First-principles data

| Compound | Symmetry | System | Functional | Remark | Result | lab value |
|---|---|---|---|---|---|---|
| Co4B6O13 | I-43m | - | r2SCAN+U | - | calculated least direct gap 3.73 eV | - |
| C8H10Cl2N6Zn | C2/c | - | HSE06 | - | calculated least direct gap 3.08 eV; calculated band gap with spin-orbit coupling 3.08 eV | - |
| La2Mn3FeGe4 | P-4m2 | - | r2SCAN | - | states at the Fermi level 0.34 per eV per atom | - |
| Sr4LaTe5 | I4/mmm | - | r2SCAN+rVV10 | - | daylight through a 10 nm film 89 %; width of hyperbolic range 0.28 eV; mean interband ε2 from 800 to 2500 nm 3.6 | - |
| AgAlSiS4 | I-4 | p-type transport | HSE06 + spin-orbit coupling | - | highest power factor over relaxation time (300 K) 26 ×10¹⁰ W/(m K² s); highest power factor over relaxation time (600 K) 40 ×10¹⁰ W/(m K² s); highest power factor over relaxation time (900 K) 42 ×10¹⁰ W/(m K² s) | - |
| CsCl(110) (Pm-3m) on Al2O3(0001) (R-3c) | - | - | r2SCAN+rVV10 | - | work of separation 1.03 J/m²; shortest distance across 2.25 Å; interface dipole -0.765 eV | - |
| BaCu2SnSeS3 | P1 | - | r2SCAN and r2SCAN+rVV10 | - | electronic permittivity 7.03; ionic permittivity 3.66; refractive index 2.65; birefringence 0.549; reflectance below the gap 0.205; electronic polarisability 30.9 Å³ per formula unit | - |
| K2AgAs | Cmcm | - | r2SCAN+rVV10 shifted to the HSE06 gap | - | calculated onset above band gap 0.40 eV; onset of direct absorption at 10 per μm 2.41 eV; direct absorption at 589 nm 0.37 per μm; efficiency of an ideal solar cell 0.5 μm thick by direct absorption 16.2 % | - |
| FeZn5 | Cmmm | - | r2SCAN | - | resistivity times mean free path along worst axis 55.9 ×10⁻¹⁶ Ω m² | - |
| Pt3Au7 | Amm2 | - | EAM (force field) | - | bulk modulus 181 GPa | - |
| YAlIrO6 | P-31c | - | r2SCAN and HSE06 | - | electronic permittivity 5.65; ionic permittivity 12.8; refractive index 2.38; birefringence 0.229; reflectance below the gap 0.166; electronic polarisability 15.3 Å³ per formula unit | - |
| IrAs3 | Im-3 | substitutional tellurium on the arsenic site | r2SCAN with HSE06 band edges | further charges may be stable | transition level above valence band (+1/-1) 0.25 eV; transition level below conduction band (+1/-1) 0.50 eV | - |
| Sr4Sn4O11 | Pm | - | r2SCAN | - | hole mass (at 15° from c) 0.79 m_e; hole mass (at 15° from the normal to the bc plane) 0.91 m_e; hole mass (along b) 5.7 m_e | - |
| 2H-MoTe2 | P63/mmc | +2% uniaxial strain along [11-20], other dimensions held | LDA | - | calculated smallest direct gap 0.911 eV | unstrained MoTe2 (P63/mmc): smallest direct gap = 1.03 eV (room-temperature photoluminescence) |
| HfTa4C5 | I4/mmm | - | PBEsol | - | lowest optical phonon at the zone centre (negative if imaginary) 95.89 cm⁻¹ | - |
| NpAu2Sn2 | I4/mmm | - | HSE06 | not the ground state | magnetic moment 0.9 μB per atom | - |